Laboratory data

compound, source, unit cell volume [Å³]
"KBiHI3O10 (P-1, Z = 2, 293 K, diffraction)", measured, 481.2
"H4C2N2O (Pca21, 72 atoms per cell, 173 K, diffraction)", measured, 613.2